Calculated properties

Experiment gives NiSi (B31 (MnP type), Pnma) a density of 5.86 g/cm³.
Q: What does r²SCAN give for nickel monosilicide (NiSi) (P-62m)?
A: The density is 5.70 g/cm³, the atomisation energy per atom is 4.99 eV/atom and the density of states at the Fermi level is 0.423 per eV per atom.

Q: What does r²SCAN+rVV10 give for GdCBr (C2/m)?
A: The density is 6.24 g/cm³, the E_compound − E_competing phases is -24 meV/atom, the atomisation energy per atom is 5.76 eV/atom and the density of states at the Fermi level is 0.28 per eV per atom.

Task: estimate the r²SCAN result for B3AsSe6 (R-3).
Answer: density 3.19 g/cm³, E_compound − E_competing phases 65 meV/atom and atomisation energy per atom 3.79 eV/atom

As measured, MnSiN2 (Pna21) has a density of 4.22 g/cm³ (β-NaFeO2 type, directly measured, not X-ray).
Q: What does r²SCAN give for manganese silicon nitride (MnSiN2) (Pna2_1)?
A: The density is 4.31 g/cm³ and the atomisation energy per atom is 5.41 eV/atom.

Experiment gives Na0.5Bi0.5TiO3 (alloy, rhombohedral perovskite, R3c) a density of 6.01 g/cm³ (ceramic, X-ray density, powder XRD Rietveld).
Q: What does r²SCAN give for NaBiTi2O6 (R3)?
A: The density is 5.99 g/cm³, the E_compound − E_competing phases is 12 meV/atom and the atomisation energy per atom is 5.62 eV/atom.

Task: estimate the r²SCAN result for TiCr2H6 (I4/mmm).
Answer: density 4.19 g/cm³, E_compound − E_competing phases -6 meV/atom, atomisation energy per atom 3.05 eV/atom and density of states at the Fermi level 0.24 per eV per atom

Task: estimate the r²SCAN result for Li2Y3CuGe3 (P-6m2).
Answer: density 5.27 g/cm³, E_compound − E_competing phases 74 meV/atom, atomisation energy per atom 4.18 eV/atom and density of states at the Fermi level 0.19 per eV per atom

Q: What does r²SCAN give for magnesium dimolybdate (MgMo2O7) (R-3)?
A: The density is 2.87 g/cm³ and the atomisation energy per atom is 5.59 eV/atom.

Task: estimate the GGA-PBE result for Ca2YbAl2H2 (I4/mmm).
Answer: density 3.65 g/cm³, E_compound − E_competing phases 56 meV/atom, atomisation energy per atom 2.78 eV/atom and density of states at the Fermi level 0.52 per eV per atom

Task: estimate the r²SCAN+rVV10 result for AuScHCl (Cmc2_1).
Answer: density 7.02 g/cm³, E_compound − E_competing phases 246 meV/atom and atomisation energy per atom 3.97 eV/atom

Task: estimate the r²SCAN+U+rVV10 result for CuMnCl3 (R-3).
Answer: density 3.58 g/cm³ and E_compound − E_competing phases 18 meV/atom

Experimentally, MgSiP2 (I-42d) has a density of 2.296 g/cm³ (chalcopyrite, X-ray).
Q: What does r²SCAN+rVV10 give for chalcopyrite magnesium silicon phosphide?
A: The density is 2.29 g/cm³, the E_compound − E_competing phases is -78 meV/atom and the atomisation energy per atom is 3.95 eV/atom.

Task: estimate the r²SCAN+rVV10 result for Li2Sr4Mg6N7 (P-3m1).
Answer: density 3.44 g/cm³, atomisation energy per atom 3.68 eV/atom and density of states at the Fermi level 0.07 per eV per atom

Q: What does r²SCAN give for BaPbO2 (C2/c)?
A: The density is 7.80 g/cm³ and the atomisation energy per atom is 4.67 eV/atom.

Measurements on B2O3 (Cmc21) find a density of 3.11 g/cm³ (B2O3-II). Measurements on B2O3 (phase not stated) find a cohesive energy of 3145.7 kJ/mol, or 6.5206 eV per atom (298 K, standard enthalpy of atomisation).
Q: What does r²SCAN+rVV10 give for β-boron oxide (Cmc2_1)?
A: The density is 3.13 g/cm³, the E_compound − E_competing phases is -1864 meV/atom and the atomisation energy per atom is 6.81 eV/atom.

Q: What does r²SCAN+rVV10 give for La4P3 (R-3m)?
A: The density is 5.00 g/cm³ and the atomisation energy per atom is 5.46 eV/atom.

Q: What does r²SCAN give for BaHgF4 (R-3m)?
A: The density is 6.77 g/cm³, the E_compound − E_competing phases is 46 meV/atom and the atomisation energy per atom is 3.85 eV/atom.

Task: estimate the r²SCAN result for Sr3(CN2)2Te (P-3m1).
Answer: density 3.68 g/cm³, E_compound − E_competing phases 69 meV/atom and atomisation energy per atom 5.33 eV/atom

Task: estimate the GGA-PBE result for CaY3H6 (P-3m1).
Answer: density 3.59 g/cm³, E_compound − E_competing phases 28 meV/atom, atomisation energy per atom 3.42 eV/atom and density of states at the Fermi level 0.40 per eV per atom

Task: estimate the r²SCAN+rVV10 result for Ba5Zr5Ge2S19 (P2_1/m).
Answer: density 4.17 g/cm³, E_compound − E_competing phases 28 meV/atom and atomisation energy per atom 5.27 eV/atom

Q: What does r²SCAN+D4 give for N3S4Br (P2_1/m)?
A: The density is 2.26 g/cm³.

Task: estimate the r²SCAN result for Sc2Au2Sn (P4/mbm).
Answer: density 9.83 g/cm³, E_compound − E_competing phases 50 meV/atom, atomisation energy per atom 4.44 eV/atom and density of states at the Fermi level 0.34 per eV per atom

Task: estimate the r²SCAN result for LiCaF3 (Pnma).
Answer: density 3.20 g/cm³, E_compound − E_competing phases 31 meV/atom and atomisation energy per atom 5.04 eV/atom

Task: estimate the GGA-PBE result for Th3In4 (R-3).
Answer: density 9.51 g/cm³, E_compound − E_competing phases 49 meV/atom, atomisation energy per atom 4.30 eV/atom and density of states at the Fermi level 0.64 per eV per atom

Q: What does GGA-PBE give for H4Si4B2O9 (P1)?
A: The density is 0.91 g/cm³, the E_compound − E_competing phases is 57 meV/atom and the atomisation energy per atom is 5.50 eV/atom.

When MgS (Fm-3m) is measured, the density is 2.7 g/cm³ and the cohesive energy is 739 kJ/mol (heats of formation).
Q: What does r²SCAN give for wurtzite magnesium sulfide?
A: The density is 2.06 g/cm³, the E_compound − E_competing phases is 23 meV/atom and the atomisation energy per atom is 3.99 eV/atom.

Experiment gives LiGaSi (F-43m) a = 6.091 Å (diffraction).
Q: What does GGA-PBEsol give for LiGaSi (F-43m)?
A: The density is 3.492 g/cm³, the average nearest-neighbor distance is 2.529 angstrom, the a-axis length is 5.841 angstrom and the average nearest-neighbor distance at the 4-coordinate Ga site is 2.529 angstrom.

Task: estimate the r²SCAN result for Eu2SeF2 (P-3m1).
Answer: density 6.59 g/cm³, E_compound − E_competing phases 33 meV/atom and atomisation energy per atom 5.08 eV/atom

Measurements on CuAl2 (I4/mcm) find a density of 4.34 g/cm³ (θ, tetragonal).
Task: estimate the r²SCAN+rVV10 result for C16 copper dialuminide.
Answer: density 4.54 g/cm³, E_compound − E_competing phases 43 meV/atom, atomisation energy per atom 4.03 eV/atom and density of states at the Fermi level 0.32 per eV per atom

Q: What does GGA-PBE give for L21 Fe2MnSi?
A: The density is 7.40 g/cm³, the E_compound − E_competing phases is -2 meV/atom, the atomisation energy per atom is 4.91 eV/atom and the density of states at the Fermi level is 0.78 per eV per atom.

Task: estimate the r²SCAN result for Mn2FeCo (P4/mmm).
Answer: density 7.44 g/cm³ and atomisation energy per atom 3.92 eV/atom

Q: What does r²SCAN give for TlAlMo2O8 (P-3m1)?
A: The density is 4.63 g/cm³ and the atomisation energy per atom is 5.56 eV/atom.